With HSE06, we obtain for the Mn$_\text{Ir}$ defect in V$_6$IrNi intermetallic in Pm$\bar{3}$ (1 of 4 replaced) a density of states within about 0.4 eV of the Fermi energy of 0.631 states/eV per atom. With r2SCAN+U, we obtain for K$_3$Ni$_2$F$_7$ (potassium nickel fluoride) in I4/mmm a magnetization M of 0.00 μB per atom. With r2SCAN, we obtain for CaLa2Mg in Immm a plasma frequency ω$_p$ of 2.86 eV, an RMS Fermi velocity of 3.56 ×10⁵ m/s, a figure of merit ρ$_{0λ}$ of 22.9 ×10⁻¹⁶ Ω m², a lowest plasma frequency ω$_p$ of 2.48 eV, a largest principal value of ω$_p$ of 3.46 eV and a ρλ product along the best axis of 17.1 ×10⁻¹⁶ Ω m². Calculations on a nearest-neighbor Al$_\text{Zr}$–Sc$_\text{Zr}$ pair in m-ZrO$_2$ with r2SCAN (remark: the host may rearrange around Al_Zr–Sc_Zr(0)) yield an E$_b$ for Al$_\text{Zr}$[0] + Sc$_\text{Zr}$[0] -> (Al$_\text{Zr}$–Sc$_\text{Zr}$)[0] (positive means attraction) of 0.65 eV. Calculations on BaCuAl intermetallic in P2$_1$3 with r2SCAN yield a shear modulus μ of 19.5 GPa, a modulus of elasticity of 50.6 GPa, a Poisson's coefficient ν of 0.30, a D$_{calc}$ of 4.73 g/cm^3, a bulk modulus under hydrostatic loading of 42.4 GPa and an elastic anisotropy (universal index) of 0.02. With r2SCAN+U, we obtain for Ni$_2$O(BO$_3$) in Pnma (remark: without LO-TO splitting) a highest-frequency Γ mode without LO–TO splitting of 1345 cm⁻¹. With r2SCAN, we obtain for Cr$_2$Rh$_5$Ge (chromium rhodium germanide) in Pbam a saturation magnetisation μ_0M_s of 0.46 T and a P(E$_F$) of 51 %. With r2SCAN+rVV10, we obtain for C$_8$H$_8$N$_4$S in P$\bar{1}$ an electron density-of-states effective mass of 6.1 m0, an effective DOS N$_c$ (T = 300 K) of 3.8e+20 cm⁻³, an energy distance from the lowest conduction band to the next of 0.27 eV, an effective mass (holes) of 3.4 m0, a hole density-of-states effective mass of 3.6 m0 and a hole effective density of states (Nv) at 300 K of 1.7e+20 cm⁻³. With PBEsol, we obtain for CdZnSi$_2$P$_4$ in I$\bar{4}$ a static k value of 13.0. Calculations on the (100) surface of Sn5Se6 in C2/m with r2SCAN+rVV10 yield an E$_{vac}$ − E$_F$ of 4.97 eV. As measured, unstrained TiO2 (rutile, P42/mnm) has a highest zone-centre phonon of 826 cm⁻¹ (Raman). Calculations on baddeleyite TiO$_2$ ((001) plane strained biaxially by +3%, remaining dimensions unchanged) with r2SCAN (remark: without LO-TO splitting) yield a highest-frequency Γ mode without LO–TO splitting of 765 cm⁻¹. Calculations on MnMoO$_3$(SeO$_3$)·H$_2$O in P$\bar{1}$ with r2SCAN+U yield a m$_h$* (∥ a) of 3.4 m0 and a hole effective mass at 11° from the normal to the ac plane of 14 m0.